Computed values

MgO, uniaxial ε_[001] = +1.6%, ε_⊥ = 0; PBE+D3; conduction-band effective mass 0.35 mₑ
Rb2K2O(O2) (space group C2/m); DFT-HSE06; computed direct band gap 3.35 eV
SrAl2Si2 (space group P-3m1); DFT-PBEsol; compression modulus 62 GPa; vs experimental value: bulk modulus = 64 GPa (alpha, trigonal CaAl2Si2-type, powder, 300 K, high-pressure synchrotron XRPD)
Pd3Pb2As (space group Cmc2_1); DFT-r2SCAN; ρ 11.11 g/cm^3; energy relative to competing phases -45 meV atom⁻¹; E_coh 3.82 eV atom⁻¹; Fermi-level density of states 0.30 per eV per atom
anduoite (RuAs2); DFT-PBEsol; minimum optical phonon frequency ω_min at the Γ point (imaginary modes negative) 128.6 cm⁻¹; mean κ_lat (T = 300 K) 35.60 W/(m·K); Tr(κ_L)/3 at 300 K with zero isotopic mass variance 37.98 W/(m·K); vs experimental value: thermal conductivity = 16 W/(m K) (polycrystal, 295 K, laser flash)
Cu2V4O11 (space group C2/m); DFT-r2SCAN; computed band-gap energy 0.22 eV
InTe (space group P6_3/mmc), -0.8% strain applied along the [11-20] axis; DFT (LDA) (remark: without LO-TO splitting); ω_max(Γ) 215 cm⁻¹
orthorhombic AgInS2; DFT-HSE06; computed direct band gap 1.65 eV; ρ 4.79 g/cm^3; energy relative to competing phases -64 meV atom⁻¹; vs experimental value: band gap = 2.01 eV (10 K, photoluminescence); AgInS2 (chalcopyrite, I-42d): density = 5 g/cm³ (low-temperature form)
ordered SiI0.5Br0.5 (space group P3m1); r²SCAN+rVV10; net spin moment 0.00 μB per atom
Na2TiMoO6 (space group R3); r²SCAN, an upper bound; polar well depth 16.8 meV atom⁻¹; polarisation switching energy barrier E_b 16.8 meV atom⁻¹
SbAs3S6 (space group Pc); DFT-HSE06; computed band-gap energy 2.56 eV
CsAlSeI2 (space group Immm); r²SCAN+rVV10; net spin moment 0.00 μB per atom
LiBaAlAs2 (space group I-4m2); DFT-HSE06; computed direct band gap 1.41 eV
BaAg2S2 (space group I4_1/amd); DFT-r2SCAN; conduction-band effective mass 0.55 mₑ
Na2TlGdCl6 (space group R-3); r²SCAN+rVV10; ρ 3.49 g/cm^3; energy relative to competing phases 64 meV atom⁻¹; E_coh 3.81 eV atom⁻¹
Zn2NI (space group Pnma); DFT-r2SCAN; ρ 5.69 g/cm^3; energy relative to competing phases -57 meV atom⁻¹; E_coh 2.59 eV atom⁻¹
La2HgThO6 (space group P63/mmc); DFT-r2SCAN; ρ 7.64 g/cm^3; energy relative to competing phases 1 meV atom⁻¹; E_coh 6.36 eV atom⁻¹
Cs2HfF6 (space group P-3m1); DFT-r2SCAN; volume 19.5 A^3/atom; vs experimental value: volume = 19.65 Å³/atom (diffraction)
CdS (space group P3m1); a calculation of effective masses (r²SCAN on HSE06+D3's structure, without spin-orbit coupling); avg. m_h* 1.29 mₑ; electron DOS mass 0.16 mₑ; lightest principal electron mass 0.16 mₑ; heaviest principal electron mass 0.19 mₑ; interband spacing to the next-higher band at the electron band edge 1.09 eV; valence-band DOS effective mass 2.55 mₑ; vs experimental value: CdS (phase not stated): electron mass = 0.204 m_e (300 K, zincblende and wurtzite not distinguished); CdS (wurtzite, P63mc): hole mass = 0.8 m_e
sample of ZnTe grown at 900 °C (anion share 0.1) with 10^17 Sb and 10^17.5 S dopant atoms per cubic centimeter; VASP (PBEsol with hybrid band edges) (remark: in holes, at the solubility limit); log10 doping limit (cm⁻³) 18.06
PbCuNiF6 (space group P21); DFT-r2SCAN; largest altermagnetic splitting between spin-up and spin-down bands 0.15 eV; mean altermagnetic band splitting 0.017 eV; E(lowest non-altermagnetic order) − E(lowest altermagnetic order) 3.1 meV per magnetic atom
PtNiSe2, nanosheet, bilayer, 180° twist, Se on top of Se; PBE+D3(BJ); electronic DOS in a window of about ±0.2 eV centered on the Fermi energy 0.513 states/eV per atom; interlayer binding energy of the bilayer 0.691 J m⁻²
diaspore (AlO(OH)) (space group Pnma); r²SCAN+rVV10; ρ 3.41 g/cm^3; energy relative to competing phases -23 meV atom⁻¹; E_coh 5.49 eV atom⁻¹; vs experimental value: density = 3.4 g/cm³ (diaspore)
LiBiF6 (space group R-3); DFT-PBE; volume 15.3 A^3/atom; vs experimental value: volume = 13.55 Å³/atom (diffraction)